| Formula | Symmetry | Case | Method | Remark | Result | lab value |
|---|---|---|---|---|---|---|
| AlMo4Se8 | F-43m, #216 | - | r²SCAN | - | magnetization M 0.08 μB per atom | - |
| CsKCa2P2 | P4mm | - | GGA-PBEsol | - | single-crystal elastic constant C13 17.24 GPa; single-crystal elastic constant C33 40.06 GPa; single-crystal elastic constant C44 3.15 GPa; Poisson's ratio νH in the Hill approximation 0.336 | - |
| Ca2IrSi | R3m, #160 | - | PBEsol+SOC | - | superconducting energy gap 0.25 meV; relative width of the superconducting gap distribution 110 %; London length λL 64 nm; coherence length ξ 230 nm; Sommerfeld constant γ including the electron-phonon factor (1 + λ) 12 mJ/(K² mol of formula units); spin-summed density of states at the Fermi energy 0.82 per eV per atom | - |
| Co2O(PO4) | C2/c, #15 | - | r2SCAN+U | without LO-TO splitting | highest Γ-point phonon frequency 1044 1/cm | - |
| Hf2TiN2 | Immm | - | r²SCAN | - | bulk modulus B0 209 GPa | - |
| Cr2ReO6 | P42/mnm | - | r2SCAN+U | - | hull distance 11 meV per atom; calculated density 6.94 g/cc; DFT+SOC formation energy -2.135 eV atom⁻¹ | - |
| La2PtZn | P21/m, #11 | - | r²SCAN | - | reflectance (λ = 450 nm) 42 %; reflectance (λ = 550 nm) 53 %; reflectance (λ = 633 nm) 62 %; reflectance (λ = 650 nm) 63 % | - |
| ordered Cd0.5Zn0.5Se | R3m, #160 | holes in the valence band | HSE06+SOC | - | (PF/τ)_max (300 K, abs(S) ≥ 100 μV/K) 5.3 ×10¹⁰ W/(m K² s) | - |
| Ir5In2Sn5 | I4mm | Zn substituting for In, 1 in 6 | r2SCAN+rVV10 | doubtful: the average over energy may be far from the value at the Fermi level itself, and can even change the other way | near-Fermi-level density of states (DOS, window half-width ≈ 0.4 eV) 0.374 states/eV per atom | - |
| berndtite (SnS2) | P-3m1, #164 | at 300 K | r2SCAN+rVV10 | - | κL,a 16 W/m-K; lattice thermal conductivity along [010] 16 W/m-K; LTC along the c-axis 2.3 W/m-K | SnS2 (P-3m1): thermal conductivity 3.45 W/(m K) (nanostructure, 16 nm, in the basal plane, 295 K, microfabricated thermoelectric measurement platform) |
| MgSeO3·2H2O | P21/c, #14 | (001)-oriented surface, top layer O, then OH, from the bulk band edges | r²SCAN | - | surface electron affinity χ 2.11 eV | - |
| monoclinic CuO | C2/c, #15 | (110)-oriented surface | r2SCAN+U+rVV10 | - | surface energy 1.69 J/m2 | - |
| CH10AlFN2O6P2 | Cmcm, #63 | substitutional sulfur on the nitrogen site (S_N) | r2SCAN+rVV10 with HSE06 band edges | - | (-/+) CTL above the VBM 4.00 eV; (-/+) CTL below the CBM 3.34 eV | - |
| FeRh2Zn | P4/mmm | - | r²SCAN | - | average Bader volume per Fe atom 10.0 Å^3; average Bader volume per Rh atom 16.3 Å^3; average Bader volume per Zn atom 10.7 Å^3 | - |
| AlH3 | R-3c, #167 | - | r²SCAN | - | hull distance 0.0 meV per atom; cohesive energy per atom 2.72 eV atom⁻¹; calculated density 1.49 g/cc | cohesive energy 2.67 eV per atom, density 1.42 g/cm³ |
| anti-K2NiF4-type Ca4Bi2O | - | substitutional fluorine on the oxygen site (F_O) | r2SCAN+rVV10 with HSE06 band edges | further charges may be stable | (0/+) CTL above the VBM 1.42 eV; donor ionization energy (0/+) 0.01 eV | - |
| ordered In0.6Al0.4Sb | Cm, #8 | - | PET-MAD-S 1.6+D3(BJ) (machine-learned potential) | - | volume per atom 32.1 Å3/atom | - |
| Ba3Cu2As4 | C2/m, #12 | - | r2SCAN+rVV10 | - | ε2 at 3 eV excluding the intraband (Drude) term 9.5; ε2 at 5 eV excluding the intraband (Drude) term 6.5 | - |
| Sr2CeYCu2RuO10 | I4mm, #107 | - | r2SCAN+U | - | number of electrons in occupied 3d states per Cu atom 9.2; centre of gravity of the occupied Cu 3d states with respect to the top of the valence band -3.92 eV; number of electrons in occupied 4d states per Ru atom 5.6; centre of gravity of the occupied Ru 4d states with respect to the top of the valence band -5.03 eV; number of electrons in occupied 2p states per O atom 5.0; centre of gravity of the occupied O 2p states with respect to the top of the valence band -3.11 eV | - |
| Ti2VO4 | C2/m | temperature: 300, grain: 50 | Boltzmann equation in r2SCAN+U | - | average phonon linewidth-to-frequency ratio at room temperature from the Boltzmann transport equation with r2SCAN+U 0.93 %; coherence fraction κC/κL at room temperature (r2SCAN+U, BTE) 1.23 % | - |
| Cd5(AsO4)3Cl | P63/m, #176 | - | r²SCAN | - | first-order pressure coefficient of the electronic gap 66.0 meV/GPa; calculated ∂Eg/∂(ln V) -6.12 eV; calculated logarithmic volume derivative of the minimum direct bandgap -6.12 eV; bulk modulus −V(∂P/∂V) 92.8 GPa | - |
| AgGa4Te7 | Pmn21 | - | r2SCAN+rVV10 shifted to the HSE06 gap | - | refractive index along the a axis at 589 nm 2.59; refractive index along the b axis at 589 nm 3.38; refractive index along the c axis at 589 nm 3.47 | - |
| Sr5Ag2N | Fmmm | - | r2SCAN+rVV10 | - | Re(ε) at 633 nm -2.0; ε2 at 633 nm 5.0 | - |
| cubic PbS(100)/cubic ZnGa2O4(100) heterostructure | - | - | r2SCAN+rVV10 with HSE06 band edges | - | valence band offset (film relative to the substrate) 3.33 eV | - |